According to DFT (r2SCAN), SrAu2Si2 (I4/mmm) has a density ρ of 9.00 g/cm³, a decomposition energy (negative if stable) of 7 meV per atom, an E_coh of 4.12 eV/atom and a N(EF) of 0.30 per eV per atom.
At the hybrid DFT (HSE06) level, neutral In on the P site (In_P) (next to 2 Al, 1 Ga and 1 In) in InGaAlP3 (Cm) (biaxial ε∥ = +1.6%, (100) plane in the ordered lattice's basis, cell size 36 atoms) shows a calculated E_gap (HOMO-LUMO) of 0.000 eV and a maximum site-projected spin moment of 0.353 μ_B.
According to G₀W₀@r2SCAN, LiHSO4 (P1) has a G0W0-corrected r2SCAN minimum direct band gap of 10.25 eV and an energy of the minimum direct gap above Eg in r²SCAN-based G₀W₀ of 0.47 eV.
At the r2SCAN+D3(BJ) level, α′-Ag3In shows a cell volume per atom of 18.0 Å3/atom. Experiment gives it a volume of 17.79 Å³/atom (diffraction).
At the PBEsol+D3(BJ) level, Cs2GeCl6 (Fm-3m) shows a cell volume per atom of 27.1 Å3/atom. Experiment gives Cs2GeCl6 (Fm-3m) a volume of 29.56 Å³/atom (diffraction).
According to DFT (r2SCAN), Cd2GeSiO6 (R3) has a density ρ of 6.46 g/cm³, a decomposition energy (negative if stable) of 87 meV per atom and an E_coh of 4.69 eV/atom.
At the r2SCAN+U level, FeVO3 (Pna2_1) shows a magnetic moment of 0.00 μ_B/atom. When FeVO3 (phase not stated) is measured, the saturation moment per atom is 0.03 μB (4.2 K, at 11 kG, weak net moment, vibrating coil magnetometer).
According to DFT (r2SCAN), La4O4BrCl3 (P4mm) has a magnetic moment of 0.00 μ_B/atom.